[r2SCANh] chalcopyrite ZnSiAs2 (remark: of the electrons alone, at long wavelengths): index of refraction (n) = 3.20, refractive index anisotropy (Δn) = 0.0259; vs experiment: refractive index 3.1 (experimental value quoted from a compilation)
[r2SCAN0] zinc-blende CuCl in F-43m, No. 216 (remark: of the electrons alone, at long wavelengths): index of refraction (n) = 1.88, refractive index anisotropy (Δn) = 0.000; vs experiment: refractive index 1.9245 (cubic, at 10000 nm, 298 K)
[revPBE+D3] cubic perovskite BaZrO3 (remark: of the electrons alone, at long wavelengths): index of refraction (n) = 2.20, refractive index anisotropy (Δn) = 0.000
[r2SCAN] β-Bi2Mo2O9, geometry optimized at the r²SCAN-D4 level (remark: of the electrons alone, at long wavelengths): index of refraction (n) = 2.23, refractive index anisotropy (Δn) = 0.0465
[r2SCAN0] alpha-ZnMoO4 (remark: of the electrons alone, at long wavelengths): index of refraction (n) = 1.79, refractive index anisotropy (Δn) = 0.0459
[r2SCAN, of the electrons alone, at long wavelengths] Ag2Cr3Hf4Si3O24 in P1, No. 1: index of refraction (n) = 1.960, refractive index anisotropy (Δn) = 0.070